First-principles data

| crystal | symmetry | case | theory | result | experiment |
|---|---|---|---|---|---|
| YScSe2 | R3m, No. 160 | - | r2SCAN, from the optical spectrum | Drude plasma energy ħω_p 1.72 eV | - |
| CaFe2Br6 | Pnnm | - | r2SCAN+U+rVV10 | mass density 4.33 g/cm3 | - |
| Nb3As2Se5 | P42/mnm | - | DFT (r2SCAN) | calculated band gap 0.92 eV | - |
| VCuBe4 | F-43m | - | DFT (r2SCAN) | E_form -0.04 eV/atom | - |
| KTl2GaF6 | R-3, No. 148 | - | r2SCAN+rVV10 | mass density 6.34 g/cm3; cohesive energy of the solid 4.03 eV/atom | - |
| NaCl-type strontium oxide | - | under biaxial strain of -1% in the (111) plane | PET-MAD-S 1.6+D3(BJ) (machine-learned potential) | energy difference ΔE with respect to the unstrained lattice 2.130 meV atom⁻¹; average in-plane normal stress (+ tensile, − compressive) -1.964 GPa | - |
| hexagonal Y2O2S | P-3m1 | +2% biaxial strain in the (11-20) plane | DFT (LDA) | harmonic average of the effective mass of holes over crystal directions 0.871 mₑ | - |
| LiH | P63/mmc | temperature: 600, bands: hse06, carriers: holes, doping: 20 | AMSET (r2SCAN's bands fitted to HSE06's, with spin-orbit coupling) | μ_p at 600 K from AMSET 13 cm²/Vs; AMSET hole mobility along the second-best axis at 600 K 8 cm²/Vs; inverse hole lifetime due to polar phonons in the impurity-free crystal at 600 K 90.5 per ps; mobility with 10²⁰ holes per cm³ at 600 K by AMSET 13 cm²/(V s); conductivity with 10²⁰ holes per cm³ at 600 K by AMSET 210 S/cm; Seebeck coefficient with 10²⁰ holes per cm³ at 600 K by AMSET 303 μV/K | - |
| InS (indium monosulfide) | P63/mmc, No. 194 | freestanding sheet, layer count 2 | PBE+D3(BJ) | cleaving energy 0.30 J/m^2 | - |
| LiC | Immm, No. 71 | at 2 gigapascals | DFT-PBEsol | volume per atom 11.1 Å³/atom | LiC (Immm) at ambient pressure: volume 11.99 Å³/atom (diffraction) |
| Zr(SeO3)F2 | Pnma, No. 62 | - | HISS | calculated electronic band gap at the HISS level 6.23 eV; calculated E_g^dir − E_g (HISS) 0.00 eV | - |
| Y2Te2Se | - | sheet, two layers, parallel, Te over Y | PBE+D3(BJ) | bilayer E_bind per unit area 0.334 J/m^2 | - |
| PbBi2O6 | P-31m, No. 162 | - | r2SCAN+rVV10 | volume per atom 15.8 Å³/atom | - |
| Ca2SbI | R-3m, No. 166 | - | r2SCAN+rVV10 | net magnetic moment μ 0.00 μB per atom | - |
| MoWC2 | Pmm2 | 1 + 1 superlattice | DFT (r2SCAN) | near-Fermi-level density of states (DOS, window half-width ≈ 0.4 eV) 0.174 states/eV per atom; intraband plasma frequency ω_p (isotropic average) 3.632 eV; ρ × λ (directional average) 21.24 10⁻¹⁶ Ω m² | - |
| NaReN2 | P63/mmc, No. 194 | temperature: 300 | Boltzmann equation in r2SCAN | average κ_L at room temperature (BTE, r2SCAN) 71.16 W/(m·K) | - |